Task: estimate the r²SCAN+rVV10 result for Zr6Ni23 in Fm-3m, cubic.
Answer: formation energy from the elements -0.34 eV/atom

Task: estimate the r²SCAN+rVV10 result for K3InBi2 in Ibam, orthorhombic.
Answer: formation energy from the elements -0.48 eV/atom

Q: What does DFT-PBEsol give for W3Mo2Ru in P4/mmm?
A: The formation energy from the elements is 0.11 eV/atom.

Q: What does LAK give for Cd5ZnS4Te2 in P3m1, trigonal (remark: doubtful: it includes the strain energy of another functional's geometry)?
A: The formation energy from the elements is -0.77 eV/atom.

Task: estimate the DFT-PBEsol result for TaCoGe in P4/nmm.
Answer: formation energy from the elements -0.44 eV/atom

Task: estimate the DFT (r2SCAN) result for molybdic anhydride (MoO3) in C2/c, monoclinic.
Answer: formation energy from the elements -2.04 eV/atom
Measurements on MoO3 (Pnma) find a formation enthalpy of -745.3 kJ/mol (298 K, Kubaschewski thermochemical tables).

Q: What does DFT (r2SCAN) give for SrPbHfGeO6 in F-43m?
A: The formation energy from the elements is -2.62 eV/atom.

Task: estimate the DFT-PBEsol result for HfAg3 in P4/nmm, tetragonal.
Answer: formation energy from the elements -0.03 eV/atom

Q: What does r²SCAN+rVV10 give for TaBr4F6 in P21/c, monoclinic?
A: The formation energy from the elements is -2.04 eV/atom.

Q: What does DFT (r2SCAN) give for ZrTa2N in I4/mmm, tetragonal?
A: The formation energy from the elements is -0.96 eV/atom.

Q: What does DFT (r2SCAN) give for BaMg2Ag4 in I4/mmm, tetragonal?
A: The formation energy from the elements is -0.21 eV/atom.

Task: estimate the DFT (r2SCAN) result for Eu3Rh4Pb13 in Pm-3n.
Answer: formation energy from the elements -0.38 eV/atom

Task: estimate the r²SCAN+rVV10 result for W6OBr3Cl7 in R32, rhombohedral.
Answer: formation energy from the elements -0.83 eV/atom

Q: What does DFT (r2SCAN) give for Fr2Pu2O7 in C2/m?
A: The formation energy from the elements is -2.56 eV/atom.

Q: What does DFT (r2SCAN) give for Y2Pd2Sn in Cmmm?
A: The formation energy from the elements is -0.95 eV/atom.

Task: estimate the rev-vdW-DF2 result for Pb2GeSi7 in Imm2, orthorhombic.
Answer: formation energy from the elements 0.26 eV/atom